formula  space group  expt.  theory  remark  result
Sn2Ag5Ba  Immm, #71  -  DFT (r2SCAN)  -  energy above hull 95 meV/atom; cohesive energy 3.04 eV/atom; states at Fermi level 0.35 per eV per atom; unenhanced Sommerfeld coefficient 6.56 mJ/(mol K²); density 7.93 g/cm³; formation energy with spin-orbit coupling -0.174 eV/atom
hexagonal gallium phosphide (GaP)  -  GaP (F-43m): linear thermal expansion coefficient = 4.89 10⁻⁶/K (300 K, handbook value), linear thermal expansion coefficient = 4.65 10⁻⁶/K (295 K), Grüneisen parameter = 0.76 (high-temperature value, thermal expansion); GaP (cubic, F-43m): linear thermal expansion coefficient = 5.3 10⁻⁶/K; GaP (zincblende, F-43m): heat capacity = 44.1 J/(mol K) (298.15 K)  DFT-PBEsol  -  lowest optical phonon at the zone centre (negative if imaginary) 73.48 cm⁻¹; mean linear thermal expansion coefficient at 300 K 4.754 10⁻⁶/K; thermal expansion coefficient across the c axis at 300 K 4.705 10⁻⁶/K; thermal expansion coefficient along the c axis at 300 K 4.854 10⁻⁶/K; mean Grüneisen parameter at 300 K 0.670; heat capacity at constant pressure at 300 K 43.78 J/(mol K)
Zr4RhZn  P4/mmm  -  DFT (r2SCAN)  -  isochoric heat capacity (50 K) 52.8 J/(mol K); isochoric heat capacity (100 K) 106.8 J/(mol K); isochoric heat capacity (200 K) 136.8 J/(mol K); isochoric heat capacity (298 K) 143.4 J/(mol K); isochoric heat capacity (600 K) 148.2 J/(mol K); isochoric heat capacity (1000 K) 148.8 J/(mol K)
NiCo3MoSi7  Pmm2, #25  -  PBEsol+DMFT  -  electronic heat capacity coefficient γ 8.28 mJ/(mol K²)
Ru2Ca2O7  Fd-3m, #227  -  DFT (r2SCAN)  -  specific heat at 300 K 0.554 J/(g K); electrons part of heat capacity 1 J/(mol K)
Zr4O  R-3, #148  -  DFT (r2SCAN)  -  energy above hull 0.0 meV/atom; cohesive energy 6.34 eV/atom; states at Fermi level 0.34 per eV per atom; unenhanced Sommerfeld coefficient 4.00 mJ/(mol K²); density 6.61 g/cm³
Ti3S3Se2Te  P3m1  -  PBEsol+DMFT  -  electronic heat capacity coefficient γ 6.219 mJ/(mol K²)
Cu4CdZnSn2S8  P-42m  -  DFT (r2SCAN)  -  vibrational entropy (50 K) 70 J/(mol K); vibrational entropy (100 K) 189 J/(mol K); vibrational entropy (200 K) 386 J/(mol K); vibrational entropy (298 K) 525 J/(mol K); vibrational entropy (600 K) 790 J/(mol K); vibrational entropy (1000 K) 992 J/(mol K)
AuAgCa2  Fm-3m, #225  -  DFT-PBEsol  -  lowest optical phonon at the zone centre (negative if imaginary) 54.21 cm⁻¹; mean linear thermal expansion coefficient at 300 K 21.57 10⁻⁶/K; mean Grüneisen parameter at 300 K 1.834; heat capacity at constant pressure at 300 K 102.28 J/(mol K); entropy at 298.15 K 184.52 J/(mol K)
Sn2Ga3Fe5  Cmcm, #63  -  DFT (r2SCAN)  -  energy above hull 130 meV/atom; cohesive energy 3.80 eV/atom; states at Fermi level 0.49 per eV per atom; unenhanced Sommerfeld coefficient 11.5 mJ/(mol K²); density 7.87 g/cm³; formation energy with spin-orbit coupling 0.034 eV/atom
Cu10Sn3 with 2 of 6 Sn atoms replaced by Bi  -  -  DFT (r2SCAN)  it fails the test of stability  volume change on forming from the elements -9.36 %; heat of formation 0.0860 eV/atom; energy above competing phases 0.102 eV/atom
W–Ta–Si–P glass (52 at.% W, 26 at.% Ta, 15 at.% Si and 7 at.% P)  -  -  DFT (r2SCAN)  a learned potential made the glass  vibrational entropy at 300 K 4.08 k_B per atom; zero-point energy 33.5 meV/atom